We ran r2SCAN, of the electrons alone on MgBaB2O5 [C2, no. 5] and found that its birefringence magnitude is 0.087 and its index of refraction is 1.656. When BaLi5 [P6/mmm] is calculated with DFT (PBE) (remark: without LO-TO splitting), the highest optical phonon frequency at Γ is 325 cm^-1. When unstrained YNiSb (F-43m) is measured, the thermal conductivity is 2.3 W/(m K) (300 K, lattice part). When the yttrium nickel antimonide YNiSb [F-43m, no. 216] (-1.5% [001] uniaxial strain) is calculated with DFT (PBEsol), the softest optical mode frequency at q = 0 (negative if unstable) is 173.6 cm^-1, the direction-averaged lattice contribution to the thermal conductivity at 300 K is 9.930 W/m·K, the κ_lat ⊥ c at 300 K is 9.515 W/m·K, the c-axis lattice thermal conductivity at 300 K is 10.76 W/m·K and the isotropic average of the lattice thermal conductivity tensor at 300 K in the absence of isotopic disorder is 10.19 W/m·K. We ran DFT (PBEsol) on the barium antimonide Ba4Sb3 [I-43d, no. 220] and found that its average linear CTE at 300 K from full quasi-harmonic PBEsol calculations is 19.1 ppm/K and its fraction of the positive thermal expansion canceled by negative-Grüneisen modes at 300 K (PBEsol) is 0.0 %. When the europium tin iodide Eu3SnI8 [P1, no. 1] is calculated with r2SCAN+rVV10 (remark: the magnetic order is undecided), the largest local moment is 6.94 μB, the net magnetization is 0.51 T and the ferromagnetic stabilization energy relative to the lowest competing magnetic order is 1 meV per magnetic atom. When the erbium rhodium silicide ErRh2Si2 [I4/mmm, no. 139] is calculated with DFT (PBE), the formation energy from the elements is -1.11 eV atom⁻¹. When Ca2Pd3Si [R-3m] is calculated with phonons alone in PBEsol, at 300 K, the electron mean free path λ (300 K) is 17.8 nm. We ran DFT (PBEsol) on the Sc-Al compound Sc2Al [P6_3/mmc, no. 194] and found that its softest optical mode frequency at q = 0 (negative if unstable) is 91.04 cm^-1. In experiments on AlHfPd2 (Fm-3m), the linear thermal expansion coefficient is 14 10⁻⁶/K (cubic Heusler, 293 to 723 K, high-temperature powder x-ray diffraction). We ran PBEsol, fully quasi-harmonic on Heusler AlHfPd2 [Fm-3m, no. 225] and found that its average linear CTE at 300 K from full quasi-harmonic PBEsol calculations is 13.8 ppm/K. When antifluorite K2S is calculated with PBE+D3(BJ), the conduction-band effective mass is 0.36 m₀. We ran DFT (r2SCAN) on Cr2VO5 [C2/c] and found that its computed minimum direct band gap is 0.95 eV. We ran DFT (PBEsol) on the cesium sodium sulfide CsNaS [P4/nmm, no. 129] (1 GPa) and found that its m_h* (harmonic average over directions) is 1.211 m₀. When the hafnium tantalum niobium nitride HfTaNbN3 [I4mm, no. 107] is calculated with DFT (PBE), the formation energy from the elements is -1.23 eV atom⁻¹. When the calcium copper tin oxide CaCu3Sn4O12 [Im-3, no. 204] is calculated with DFT (r2SCAN), the largest local moment is 0.67 μB, the net magnetization is 0.16 T and the ferromagnetic stabilization energy relative to the lowest competing magnetic order is 1 meV per magnetic atom. When the (010) surface plane of yttrium scandium oxide YScO3 [P2_1/m, no. 11] (7.5 Å thick film) is calculated with DFT (PBEsol), the computed E_g (direct) is 3.505 eV. When CdTe (F-43m) is measured, the density is 5.849 g/cm³ and the cohesive energy is 2.06 eV per atom (heats of formation). When zinc-blende CdTe is calculated with r2SCAN+rVV10, the crystal density is 5.75 g/cm^3, the energy above the convex hull of competing phases is -287 meV atom⁻¹ and the cohesive energy E_c is 2.43 eV atom⁻¹. When In6ReO12 [R-3] is calculated with DFT (r2SCAN), the largest local moment is 0.43 μB, the net magnetization is 0.00 T and the ferromagnetic stabilization energy relative to the lowest competing magnetic order is -1 meV per magnetic atom. We ran DFT (r2SCAN) on the neutral Vac_Ti defect in titanium molybdenum nitride TiMoN2 [Pmm2, no. 25] (32-site supercell, all Δμ = 0 relative to the elemental phases) and found that its E_form is 5.32 eV. We ran PET-OMAD-S (machine-learned potential) on the V-Zn compound VZn3 [Pm-3m, no. 221] (2 GPa) and found that its bulk elastic modulus is 136 GPa. We ran DFT-LDA on the calcium nickel arsenide CaNi2As2 [I4/mmm, no. 139] and found that its formation energy from the elements is -0.75 eV atom⁻¹. We ran PBE bands corrected to HSE06 with PBE electron-phonon scattering, in energy-diffusion and device equations on a 10-micron layer of the 4H polytype of carbon with 2 × 10¹⁵ dopant atoms per cm³ and found that its V_BD is 2650 V. When the Ru-Rh-Ag compound Ru2RhAg [P3m1, no. 156] is calculated with PET-OMat-S (machine-learned potential) (remark: without LO-TO splitting), the highest optical phonon frequency at Γ is 249 cm^-1. When 2-MnP4 is calculated with DFT (PBE), the formation energy from the elements is -0.39 eV atom⁻¹. When VPS3 [R-3, no. 148] (double counting: following, kelvin: 600) is calculated with PBEsol+DMFT at 600 K, the proportion of states on the magnetic ions at the poorer edge of the DMFT band gap, defined as 0 if the gap is absent or set by a broad band is 57 %. We ran r2SCAN+rVV10 on KHI2 [I4/mcm] and found that its crystal density is 3.67 g/cm^3, its energy above the convex hull of competing phases is 11 meV atom⁻¹ and its cohesive energy E_c is 2.39 eV atom⁻¹. We ran DFT (PBEsol) on the sodium ruthenium phosphide NaRu2P2 [I4/mmm, no. 139] and found that its ρ_el-ph (T = 300 K, lowest-resistivity direction) is 26.49 uOhm cm, its maximum-to-minimum directional resistivity ratio is 1.39, its phonon-limited electrical resistivity at 77 K from the Ziman formula is 3.94 uOhm cm, its temperature coefficient of resistivity (TCR) due to electron-phonon scattering at 300 K is 0.39 % per K, its Drude transport lifetime τ_tr at T = 300 K is 10.7 fs and its DFT-PBEsol intraband plasma frequency is 3.96 eV. We ran hybrid DFT (HSE06) on Li5NCl2 [R-3m] and found that its computed electronic band gap is 3.12 eV. In the lab, GeO2 (hexagonal, P3121) shows a size of the birefringence of 0.04. In the lab, GeO2 (quartz, P3121) shows a refractive index of 1.735. We ran r2SCAN, of the electrons alone, at long wavelengths on alpha-PbO2-type GeO2 [Pbcn, no. 60] and found that its index of refraction is 2.026 and its birefringence magnitude is 0.045. When the Nb-Ru-Ga compound NbRuGa2 [I-4m2, no. 119] is calculated with DFT (PBEsol), the density of states within about 0.2 eV of the Fermi energy is 0.520 states/eV per atom and the average v_F is 3.922 10⁵ m/s. We ran r2SCAN+rVV10 on alpha-BeCl2 [Ibam] and found that its magnetization M is 0.00 μ_B/atom. When the potassium magnesium antimonide KMgSb [P4/nmm, no. 129] is calculated with DFT (PBEsol), the elastic modulus C44 is 11.48 GPa, the Hill-averaged Poisson ratio is 0.241, the v_L (polycrystal) is 3.696 km/s, the v_t (polycrystal) is 2.160 km/s and the Debye temperature from elastic wave velocities is 226.3 K. When BeTe [F-43m] is calculated with WC, the conduction-band effective mass is 0.34 m₀.